{"formula": "Tl₃Ag₅", "sg": "No. 12", "xc": "PET-OMat-S (machine-learned potential)", "remark": "doubtful: it relaxed to a cell whose proportions differ from the given one's by over 8%", "lowest optical phonon at the zone centre (negative if imaginary) [cm⁻¹]": 29.07}
{"formula": "NbYCa₂O₆", "sg": "No. 14", "xc": "r2SCAN meta-GGA", "energy above hull [meV/atom]": 10, "cohesive energy [eV/atom]": 6.57, "density [g/cm³]": 4.55}
{"formula": "Sr6RhAu2", "sg": "P21/c", "xc": "r2SCAN meta-GGA", "field gradient's asymmetry (Rh)": 0.97}
{"formula": "wurtzite GaN", "sg": "P63mc", "case": "Ni on Ga's site", "xc": "r2SCAN, against HSE06's band edges", "defect's acceptor level, above the valence-band top [eV]": 2.11, "defect's deepest level, from the nearer band edge [eV]": 1.08}
{"formula": "MnMg₁₃(010) surface", "sg": "No. 12", "case": "8.7 Å thick film", "xc": "r2SCAN meta-GGA", "remark": "not the ground state", "mean distance to the nearest neighbour [Å]": 2.963, "distance between the film's outermost nuclei [Å]": 7.408, "shortest distance between two atoms [Å]": 2.871}
{"formula": "CrFeCuO₄", "sg": "No. 91", "xc": "r2SCAN+U", "energy above hull [meV/atom]": 49, "density [g/cm³]": 5.38}
{"formula": "TiGeO₄", "sg": "No. 65", "xc": "r2SCAN meta-GGA", "net magnetic moment [μB per atom]": 0.00}
{"formula": "NpPdBr₆", "sg": "No. 12", "xc": "r2SCAN+rVV10 shifted to the HSE06 gap", "refractive index at long wavelengths": 2.20, "electronic permittivity": 4.82, "refractive index at 589 nm": 2.44, "birefringence at long wavelengths": 0.065, "birefringence at 589 nm": 0.118, "onset of direct absorption at 1 per μm [eV]": 2.41}
{"formula": "Y₃PO₃", "sg": "No. 12", "case": "migration of the Y vacancy, ion charge: 3, path: the easiest", "xc": "HSE06 on a learned potential's paths", "migration barrier [eV]": 1.51}
{"formula": "Mn₅Ta₄Y", "sg": "No. 123", "xc": "PET-OMat-S (machine-learned potential)", "volume [Å³ per atom]": 15.1}
{"formula": "trinickel bis(arsenate) (Ni₃(AsO₄)₂)", "sg": "No. 64", "case": "temperature: 300, grain: 50", "xc": "Boltzmann equation in PBEsol", "remark": "without scattering by spins", "mean lattice thermal conductivity at 300 K by the Boltzmann equation in PBEsol [W/(m K)]": 13.82, "lattice thermal conductivity in its worst direction at 300 K by the Boltzmann equation in PBEsol [W/(m K)]": 11.62, "ratio of the best direction's lattice thermal conductivity to the worst's at 300 K by the Boltzmann equation in PBEsol": 1.34, "mean lattice thermal conductivity in grains of 50 nm at 300 K by the Boltzmann equation in PBEsol [W/(m K)]": 5.70}
{"formula": "FrMnF4", "sg": "P4/n", "xc": "r2SCAN+U", "other spins edge below the valence band top [eV]": 2.11, "other spins edge above the conduction band bottom [eV]": 1.78}
{"formula": "boron nitride (BN)", "sg": "No. 216", "case": "pair made of a S dopant on a N site and a B vacancy defect", "xc": "r2SCAN meta-GGA", "transition level above valence band (-1/-2) [eV]": 2.88}
{"formula": "zinc fluorotitanate (ZnTiF₆)", "sg": "No. 148", "case": "S dopant on a F site", "xc": "r2SCAN with HSE06 band edges", "remark": "further charges may be stable", "emission width at 300 K (hole capture at charge -1) [eV]": 0.74}
{"formula": "PaRbBr₆", "sg": "No. 166", "xc": "HSE06 hybrid DFT", "computed least direct gap [eV]": 3.18, "computed band gap with spin-orbit coupling [eV]": 2.96}
{"formula": "non-crystalline Se₀.₆₇S₀.₂₄Ge₀.₀₉", "xc": "r2SCAN+rVV10", "remark": "a learned potential made the glass", "harmonic heat capacity (100 K) [J/(g K)]": 0.244, "harmonic heat capacity (150 K) [J/(g K)]": 0.293, "harmonic heat capacity (200 K) [J/(g K)]": 0.321, "harmonic heat capacity (250 K) [J/(g K)]": 0.337, "harmonic heat capacity (300 K) [J/(g K)]": 0.346, "harmonic heat capacity (400 K) [J/(g K)]": 0.357}
{"formula": "Pt₂Te₃", "sg": "No. 166", "xc": "r2SCAN+rVV10", "bulk modulus [GPa]": 64}
{"formula": "ScTa2C2", "sg": "C2/c", "xc": "r2SCAN meta-GGA", "colour CIELAB (L*)": 74, "colour CIELAB (a*)": 2, "colour CIELAB (b*)": 6, "colour CIELAB (C*)": 6}
{"formula": "NbCuSi2", "sg": "P4/nmm", "xc": "r2SCAN meta-GGA", "formation energy [eV per atom]": -0.45}
{"formula": "ZnCs₄Se₃", "sg": "No. 11", "xc": "r2SCAN+rVV10", "volume [Å³ per atom]": 41.0}
{"formula": "NiCo₂Fe₂Ir", "sg": "No. 4", "case": "superlattice with a 2 + 2 repeat", "xc": "DFT (PBEsol)", "density of states within about 0.4 eV of the Fermi level [states/eV per atom]": 1.376, "spin polarisation near the Fermi level [%]": -9.01, "largest spin moment on one atom [μB]": 2.352}
{"formula": "cadmium metaphosphate (CdP₂O₆)", "sg": "No. 15", "xc": "r2SCAN meta-GGA", "rms displacement along one axis at 0 K (Cd) [Å]": 0.039, "rms displacement along one axis at 0 K (P) [Å]": 0.043, "rms displacement along one axis at 0 K (O) [Å]": 0.064}
{"formula": "IrRuRe₂", "sg": "No. 187", "xc": "time-dependent r2SCAN", "main peak of electron energy loss by TDDFT [eV]": 30.1}
{"formula": "C8H6Cl2HgN4", "sg": "P2/c", "xc": "r2SCAN+rVV10", "bulk modulus [GPa]": 20}
{"formula": "Zn₂Pr", "sg": "No. 74", "xc": "r2SCAN meta-GGA", "mean on site force constant (Pr) [N/m]": 74, "mean on site force constant (Zn) [N/m]": 65}
{"formula": "Ga₆Cu₆Y", "sg": "No. 71", "xc": "r2SCAN meta-GGA", "colour CIELAB (L*)": 82, "colour CIELAB (a*)": 0.00, "colour CIELAB (b*)": -2, "colour CIELAB (C*)": 2}
{"formula": "wurtzite-derived Mg₂PN₃", "xc": "HSE06 hybrid DFT", "computed least direct gap [eV]": 5.79, "computed band gap with spin-orbit coupling [eV]": 5.07, "experiment": "band gap 5.0 eV (powder, diffuse reflectance)"}
{"formula": "Ca2BiF", "sg": "P21/c", "case": "(110) surface, 10.6 Å film", "xc": "r2SCAN meta-GGA", "surface energy [J/m²]": 0.67}
{"formula": "MnVTi", "sg": "No. 74", "xc": "r2SCAN meta-GGA", "reflectance (450 nm) [%]": 52, "reflectance (550 nm) [%]": 58, "reflectance (633 nm) [%]": 61, "reflectance (650 nm) [%]": 61}
{"formula": "Ta₃Sc₂C₄", "sg": "No. 12", "xc": "r2SCAN meta-GGA", "mean interband ε2 from 800 to 2500 nm": 27}
{"formula": "zinc polonide (ZnPo)", "sg": "No. 225", "xc": "HSE06 hybrid DFT", "density of states within about 0.2 eV of the Fermi level [states/eV per atom]": 0.458, "mean Fermi velocity [10⁵ m/s]": 7.373, "shear modulus (Hill average) [GPa]": 19.93, "Young's modulus (Hill average) [GPa]": 53.09, "energy relative to the zinc blende structure [meV/atom]": 282.7, "Poisson's ratio (Hill average)": 0.332}
{"formula": "non-crystalline hafnium-silicon-nitrogen-oxygen (18.2 at.% Hf, 18.2 at.% Si, 18.2 at.% N and 45.5 at.% O)", "case": "Sn dopant on a Si site, ⟨…⟩ over sites", "xc": "HSE06 hybrid DFT", "remark": "this method failed its lab check in oxides; a learned potential made the glass", "transition level above valence band (0/-1) [eV]": 3.21, "transition level below conduction band (0/-1) [eV]": 1.17, "transition level above valence band (-1/-2) [eV]": 2.17, "transition level below conduction band (-1/-2) [eV]": 2.21, "transition level above valence band (0/-2) [eV]": 2.69, "transition level below conduction band (0/-2) [eV]": 1.69}